Crystal & Space group & measured & Method & Remark & Result \\
\hline
chromium niobium oxide Cr$_3$Nb$_6$O$_{11}$ & No. 164 & - & r²SCAN+U & - & electrons per atom (filled shells, Cr 3d) 4.3; band centre from the Fermi level (filled shells, Cr 3d) -3.18 eV; electrons per atom (filled shells, Nb 4d) 3.4; band centre from the Fermi level (filled shells, Nb 4d) -3.68 eV; electrons per atom (filled shells, O 2p) 5.0; band centre from the Fermi level (filled shells, O 2p) -6.24 eV \\
magnesium zinc arsenide Mg$_2$ZnAs$_2$ & No. 156 & - & an optimally tuned hybrid (PBE-based) & - & tuned share of exact exchange at short range 27.4 %; spread of the Wannier function that it's tuned on 3.50 Å² \\
Mg2Y6GaSi3 & I4mm & - & PBEsol & doubtful: the cell and its end members may not have kept one structure & energy of mixing from MgY3Ga2 and MgY3Si2 in the P4/mmm structure 1.432 meV/atom \\
strontium gallium antimonide Sr$_3$GaSb$_3$ & No. 14 & longitudinal speed of sound = 3.75 km/s (polycrystal, 98% dense, 300 K, ultrasonic), transverse speed of sound = 2.13 km/s (polycrystal, 98% dense, 300 K, ultrasonic) & r²SCAN+rVV10 & - & bulk over shear modulus 1.64; longitudinal sound speed 3.80 km/s; transverse sound speed 2.20 km/s; mean sound speed 2.45 km/s; Debye temperature 226 K; minimum lattice thermal conductivity 0.44 W/(m K) \\